In4PAs3 [#160] was studied in PET-OMat-S+D3(BJ) (machine-learned potential), where its lowest zone-center optical phonon frequency (negative if imaginary) equals 34.39 cm⁻¹.
Within r²SCAN, for one domain at 0 K, PbBi2O6Te [#36] is found to have a magnitude of the longitudinal piezoelectric coefficient d33 along c of 7.7 pC/N.
A sheet of InBi2Sb3Te9 [#8] (1L nanosheet) was studied in PBE+D3(BJ), where its calculated bandgap energy equals 0.49 eV.
RhLiAs [#129] was studied in r²SCAN, where its cell volume per atom equals 16.0 A^3/atom.
Within DD-r²SCANH with spin-orbit coupling, Hf3GeO8 [#3] is found to have a calculated bandgap energy of 6.34 eV.
Pd3Hf5 [#193] was studied in r²SCAN, where its total magnetic moment per atom equals 0.00 μB/atom.
Within r²SCAN, Rh4Ni7H4 [#12] is found to have a total magnetic moment per atom of 0.50 μB/atom.
Within PBE, H3B7O9 [#146] is found to have a crystallographic density Dx of 0.70 g/cm3, a decomposition energy ΔEd (compound minus competing phases) of 31 meV per atom and an atomisation energy per atom of 6.00 eV atom⁻¹.
WBeN2 [#160] was studied in r²SCANh, where its total magnetic moment per atom equals 0.00 μB/atom.
barium uranate [#166] was studied in HSE06, where its calculated bandgap energy equals 3.37 eV.
Nb2Ti2As3 [#199] was studied in r²SCAN, where its crystallographic density Dx equals 7.17 g/cm3, its decomposition energy ΔEd (compound minus competing phases) equals 79 meV per atom, its atomisation energy per atom equals 5.21 eV atom⁻¹ and its density of states at the Fermi level equals 0.73 per eV per atom.
Experimentally, BP (F-43m) has a smallest direct gap of 4.25 eV (film, photo- and electroreflectance). Within WC, wurtzite boron phosphide (at p = 6 GPa) is found to have a calculated lowest direct band-gap energy E_dir of 2.732 eV.
Within a switching path, cadmium hydroxide [#4] is found to have an intrinsic coercive field of 46.2 MV/cm.
Within r²SCAN, LuCaC4 [#12] is found to have a crystallographic density Dx of 5.21 g/cm3, an atomisation energy per atom of 6.38 eV atom⁻¹ and a density of states at the Fermi level of 0.15 per eV per atom.
Within r²SCAN, Ti4NiS8 [#12] is found to have a cell volume per atom of 17.7 A^3/atom.
Measurements on unstrained YB2 (P6/mmm) find a volume of 12.12 Å³/atom (diffraction). Within WC, AlB2-type yttrium diboride (under biaxial strain of -1.2% in the (0001) plane) is found to have a cell volume per atom of 11.7 A^3/atom.
Sc2Ta4O2Se11 [P-1] was studied in r²SCAN+rVV10, where its cell volume per atom equals 23.2 A^3/atom.
LuSCl [#59] was studied in PBE, where its crystallographic density Dx equals 4.52 g/cm3, its decomposition energy ΔEd (compound minus competing phases) equals -10 meV per atom and its atomisation energy per atom equals 5.04 eV atom⁻¹.
Ruddlesden–Popper Cd2Cs3Cl7 was studied in PBE, where its cell volume per atom equals 33.1 A^3/atom.
Within r²SCAN+U fit to orders, Co2OF3 [P21] is found to have a magnon bandwidth from energy mapping of 103 meV, a θCW (fit to energies of magnetic configurations) of -536 K and a molecular-field Néel point (fit to ordered spin states) of 626 K.
Li–O in 10 nm of Ga21In15N36 was studied in HSE06 multiphonon and radiative capture coefficients in Shockley-Read-Hall statistics, where its decimal logarithm of the non-radiative Shockley–Read–Hall lifetime equals -7.69 s.
Within r²SCAN+rVV10, Bi2Te2S [#160] is found to have a formation energy of -0.29 eV atom⁻¹.
Within r²SCAN+rVV10, VRbS2 [#15] is found to have a formation energy of -1.31 eV atom⁻¹.
Within r²SCAN+rVV10, Tl2SnSb2Se6 [P-3] (remark: without LO-TO splitting) is found to have an ω_max(Γ) of 234 cm⁻¹.